Computed values

Task: estimate the r2SCAN result for In₃CuCa₃Si₂ in P-62m.
Answer: volume 22.4 Å³ per atom

Task: estimate the r2SCAN result for the (111) surface of Cu2MnIn in Fm-3m (ending in Mn over Cu).
Answer: work function 3.56 eV

Task: estimate the r2SCAN+rVV10 result for amorphous Sn74Zn17Ge9 oxide (remark: a learned potential made the glass).
Answer: density 6.25 g/cm³

Task: estimate the HSE06 result for rock-salt CrN in Fm-3m.
Answer: spin moment of Cr 2.43 μB
Experimentally, it has an ordered moment of 2.4 μB (for Cr, in the orthorhombic phase below the Néel point, by neutron diffraction).

Task: estimate the r2SCAN+rVV10 with HSE06 band edges result for the orthorhombic SrN₆(011)/orthorhombic Sb₂Se₃(100) interface.
Answer: valence offset (film less substrate) -1.85 eV and conduction offset (film less substrate) 1.72 eV

Q: What does HSE06 give for MgYScNi2 in I-4m2?
A: The lowest optical phonon at the zone centre (negative if imaginary) is 76.55 cm⁻¹.

Task: estimate the PBEsol result for RbK3Br4F4 in Amm2.
Answer: hole mass (harmonic mean over directions) 1.936 m_e, shear modulus (Hill average) 7.57 GPa, Young's modulus (Hill average) 20.43 GPa, highest zone-centre vibration of the computed cell 306.2 cm⁻¹, energy of mixing from KBrF and RbBrF in the I4/mmm structure 3.445 meV/atom and Poisson's ratio (Hill average) 0.350

Q: What does r2SCAN+rVV10 give for TaZrSe₄ in C2/m?
A: The mean Bader basin volume (Zr) is 13.2 Å³, the mean Bader basin volume (Ta) is 13.7 Å³ and the mean Bader basin volume (Se) is 28.8 Å³.

Task: estimate the r2SCAN+rVV10 result for ThGaInCl₆ in P-31c.
Answer: mean electron mass 33.00 electron masses

Task: estimate the r2SCAN result for Ca₂SrS₃ in Immm.
Answer: shear modulus 39.6 GPa, Young's modulus 96.7 GPa, Poisson ratio 0.22, density 2.97 g/cm³, hydrostatic bulk modulus 57.8 GPa and universal anisotropy index 0.30

Q: What does r2SCAN give for PdAg3Au4 in I4/mmm?
A: The elastic constant (C11) is 158 GPa, the elastic constant (C12) is 121 GPa, the elastic constant (C13) is 126 GPa, the elastic constant (C33) is 161 GPa, the elastic constant (C44) is 44.8 GPa and the elastic constant (C66) is 38.3 GPa.

Task: estimate the PBEsol+SOC result for Pt₂Fe(001) surface in I4₁/amd (5.7 Å film).
Answer: surface energy 2.61 J/m²

Task: estimate the r2SCAN result for vaterite-type YBO₃ in C2/c.
Answer: net moment 0.00 μB per atom

Q: What does r2SCAN give for ScHfNi2Al4 in Amm2?
A: The states at the Fermi level per eV per atom of its element (Sc 3d) is 0.36, the states at the Fermi level per eV per atom of its element (Hf 5d) is 0.54, the states at the Fermi level per eV per atom of its element (Ni 3d) is 0.18 and the states at the Fermi level per eV per atom of its element (Al 3p) is 0.12.

Q: What does r2SCAN with hybrid band edges give for a-Ta₀.₇La₀.₃O₂.₂ deposited on ML MoSe₂ (remark: a learned potential made the glass; this method failed its lab check)?
A: The electron barrier is 1.493 eV and the hole barrier is 2.435 eV.

Task: estimate the LDA result for Cd₄S₂SeTe in P-4m2.
Answer: energy of formation -0.54 eV per atom

Q: What does r2SCAN give for InCu₃La₂Ge₄ in P-4m2?
A: The reflectance (450 nm) is 54 %, the reflectance (550 nm) is 54 %, the reflectance (633 nm) is 54 % and the reflectance (650 nm) is 54 %.

Q: What does r2SCAN give for RbHfF5 in Cmce?
A: The highest phonon frequency is 626 cm-1, the mean phonon frequency is 256 cm-1, the Debye temperature of the mean phonon frequency is 490 K, the widest phonon gap is 19 cm-1, the zero point energy is 47.5 meV/atom and the isochoric specific heat at 298 K is 0.416 J/(g K).

Task: estimate the PBEsol+U result for BaDy2CuO5 in Pnma (on the r2SCAN+D3 structure) (remark: on the structure from r²SCAN+D3).
Answer: electronic permittivity 5.23

Q: What does PBEsol give for SnCaO₂S in P4mm (remark: doubtful)?
A: The hole mass (harmonic mean over directions) is 1.148 m_e.

Task: estimate the r2SCAN+SOC result for the (11-20) surface of SrMgZn2Ge2 in P-3m1 (10.7 Å film).
Answer: work function 3.60 eV

Q: What does r2SCAN+rVV10 give for Cs₂CaAg₂(SCN)₆·2H₂O in P2₁/c?
A: The nearest neighbours (O–H) is 0.98 Å, the nearest neighbours (C–N) is 1.17 Å, the nearest neighbours (C–S) is 1.63 Å, the nearest neighbours (Ca–O) is 2.38 Å, the nearest neighbours (Ag–S) is 2.52 Å and the nearest neighbours (Cs–N) is 3.27 Å.

Q: What does a dielectric-dependent hybrid with spin–orbit coupling give for Pb₀.₅Ca₀.₅SnO₃/PbSnO₃, (001) orientation, at the in-plane lattice constant of PbSnO₃?
A: The hole barrier from the first layer into the second is 0.062 eV, the calculated first layer's gap is 3.217 eV and the calculated second layer's gap is 3.003 eV.

Task: estimate the r2SCAN+rVV10 result for Sn₄LiSe₈ in F-43m.
Answer: shear modulus 18 GPa and Young's modulus 48 GPa